{"formula": "WSeS", "sg": "P-3m1", "xc": "r2SCAN+rVV10", "S quadrupolar coupling constant C_Q (absolute value) [MHz]": 8.14, "highest ν_NQR(S) [MHz]": 4.07}
{"formula": "BaCoO₅Sr₂", "sg": "I4/mcm", "xc": "hybrid DFT (HSE06)", "electronic part of the relative permittivity (ε_el)": 4.29, "refractive index n": 2.07, "double refraction": 0.143, "reflectance in the transparent region below the gap": 0.122, "electronic polarisability [Å³ per formula unit]": 17.3}
{"formula": "AsSe₂Tl", "sg": "P2₁/c", "xc": "r2SCAN+D3", "volume per atom [A^3/atom]": 27.7, "measured": "volume 27.29 Å³/atom (293 K, diffraction)"}
{"formula": "O₆Se₂Y", "sg": "P2₁/c", "xc": "DFT (r2SCAN)", "mean phonon frequency [cm-1]": 353, "Debye temp. (from avg. phonon frequency) [K]": 677, "largest phonon band gap [cm-1]": 143, "energy of zero-point lattice vibrations [meV per atom]": 65.6, "specific isochoric heat capacity c_v at T = 298 K [J/g·K]": 0.501}
{"formula": "MgF₂(110)/Ag₂BaSnS₄(001) interface", "xc": "r2SCAN+rVV10 with HSE06 band edges", "VBM of MgF₂ relative to Ag₂BaSnS₄ [eV]": -5.98, "CBM of MgF₂ relative to Ag₂BaSnS₄ [eV]": 2.33}
{"formula": "Ce₃P₆Pu₂Th", "sg": "C2/m", "xc": "DFT (r2SCAN)", "NN Pu–P separation [Å]": 2.91, "NN Th–P separation [Å]": 2.92, "NN Ce–P separation [Å]": 2.95}
{"formula": "Hg4Br", "sg": "C2/m", "xc": "r2SCAN+rVV10", "optical reflectivity R at 450 nm [%]": 48, "optical reflectivity R at 550 nm [%]": 44, "optical reflectivity R at 633 nm [%]": 44, "optical reflectivity R at 650 nm [%]": 45}
{"formula": "Br₄ORbV", "sg": "C2", "case": "neutral oxygen vacancy, 28-atom simulation cell, with respect to the elemental phases", "xc": "rVV10", "E_form [eV]": 2.71}
{"formula": "C₈H₂₄As₆BiN₂RbS₁₂", "sg": "R3̄", "xc": "r2SCAN+rVV10", "remark": "without LO-TO splitting", "highest phonon wavenumber at q = 0 (without LO–TO splitting) [cm-1]": 3151}
{"formula": "As₂O₈RaZr", "sg": "C2/m", "xc": "DFT (r2SCAN)", "energy above the ground-state hull [meV per atom]": 0.0, "E_coh per atom [eV/atom]": 5.35, "ρ [g cm⁻³]": 4.95, "ΔE_f with SOC [eV/atom]": -2.379}
{"formula": "Mg2CoCuO6", "sg": "R3", "xc": "optPBE-vdW", "N(E) within ~0.2 eV of E_F [states/eV per atom]": 0.799, "degree of spin polarisation around E_F [%]": -7.52, "maximum spin magnetic moment on a single atom [Bohr magnetons]": 0.940}
{"formula": "STe₂Y₆", "sg": "C2/m", "xc": "r2SCAN+rVV10", "D(E_F) with spin-orbit interaction [per eV per atom]": 0.75}